Calculated properties

orthorhombic nickel orthovanadate (Ni$_{3}$V$_{2}$O$_{8}$) in Cmce by PBEsol+U -> ε$_{inf}$ 5.17, ionic permittivity 4.85, refractive index n 2.27, optical anisotropy Δn 0.028, reflectance in the transparent region below the gap 0.151, high-frequency polarizability α$_{∞}$ 19.3 Å³ per formula unit
monoclinic Sm$_{3}$Pt$_{7}$Sb$_{4}$ in C2/m by r2SCAN meta-GGA -> avg. Bader charge (Sm) 1.71 e, avg. Bader charge (Pt) -0.92 e, avg. Bader charge (Sb) 0.32 e
orthorhombic Ca$_{2}$Pd$_{4}$Ga$_{5}$ in Fmmm by r2SCAN meta-GGA -> product of resistivity and electron mean free path along the least favourable axis 19.9 ×10⁻¹⁶ Ω m²
I-42d SiO2(110) on P42/nmc ZrO2(001) by r2SCAN+rVV10 with HSE06 band edges -> VBO (SiO$_{2}$ relative to ZrO$_{2}$) -0.799 eV, CBO (SiO$_{2}$ relative to ZrO$_{2}$) 1.34 eV
melt-quenched amorphous GeSeS (atomic ratio Ge:Se:S = 28:62:10) by r2SCAN+rVV10 (remark: a learned potential made the glass) -> mean Born effective charge (BEC) on germanium atoms 2.38 e, mean Born effective charge (BEC) on sulfur atoms -1.42 e, mean Born effective charge (BEC) on selenium atoms -0.84 e
hexagonal molybdenum monophosphide, -2% biaxial strain in the (11-20) plane by BLYP -> average volume per atom 15.0 Å3/atom [measured: unstrained MoP (P-6m2): volume 14.35 Å³/atom (diffraction)]
trigonal Ag$_{2}$BaS$_{2}$(10$\bar{1}$1) on top of orthorhombic CsPbBr$_{3}$(010) by r2SCAN+rVV10 -> work of separation W$_{sep}$ 0.510 J/m^2, smallest cross-interface atomic separation 2.91 Å, interface dipole barrier -0.737 eV
orthorhombic PdNiAuIn in Pmmm, -3% biaxial strain in the (001) plane by DFT (PBEsol) -> average volume per atom 14.8 Å3/atom
triclinic Bi$_{3}$O$_{5}$ in P$\bar{1}$ by r2SCAN meta-GGA -> G 26.1 GPa, tensile modulus 69.6 GPa, ν 0.33, mass per unit volume 8.77 g/cm³, bulk modulus (K) 66.8 GPa, universal anisotropy 2.3
rhombohedral Zr$_{4}$SiCN$_{4}$ (10$\bar{1}$4) in R3m by r2SCAN meta-GGA -> surface energy σ 2.26 J/m^2
tetragonal NbPt$_{9}$In$_{2}$ in P4/mmm by r2SCAN meta-GGA -> DOS(E$_{F}$) (with SOC) 0.41 per eV per atom
tetragonal Sc$_{2}$TaRu$_{3}$ in P4/mmm by r2SCAN meta-GGA -> unscreened Drude ħω_p 5.00 eV, smallest principal Drude plasma energy ħω_p 4.36 eV, energy of the lowest plasmon mode 11.76 eV, opaque-surface solar absorptance α$_{sol}$ 46 %, T$_{vis}$ of a 10 nm film 21 %, hyperbolic window width 0.00 eV